Calculated properties

[HSE] Sr2TiO3F2 in P4/nmm: theoretical bandgap energy = 3.96 eV; vs expt.: band gap = 3.36 eV (powder, 295 K, diffuse reflectance)
[GGA-PBEsol] W2Ru5Al in Amm2, on the lattice of W2Ru5Co: theoretical bandgap energy = 0.00 eV
[r²SCAN+rVV10] GeBr3Cl in Pmn21: theoretical bandgap energy = 3.51 eV
[HSE] CaLaFeVO6 in Pc: theoretical bandgap energy = 2.36 eV
[r²SCAN] Heusler Pd2TiIn: theoretical bandgap energy = 0.00 eV
[r²SCAN] Ag7In2Ga2 in C2/m: theoretical bandgap energy = 0.00 eV
[HSE] In2GeS in I-42d: theoretical bandgap energy = 0.68 eV
[r²SCAN] YFeGe in Cmcm: theoretical bandgap energy = 0.00 eV
[HSE] pyrochlore scandium pyrogermanate: theoretical bandgap energy = 5.61 eV
[HSE] HfSi2O6 in C2/c: theoretical bandgap energy = 7.44 eV
[HSE] Ac3CrN5 in I4/mcm: theoretical bandgap energy = 1.24 eV
[DD-RSH-CAM] Ca4PI5 in C2/m: theoretical bandgap energy = 3.65 eV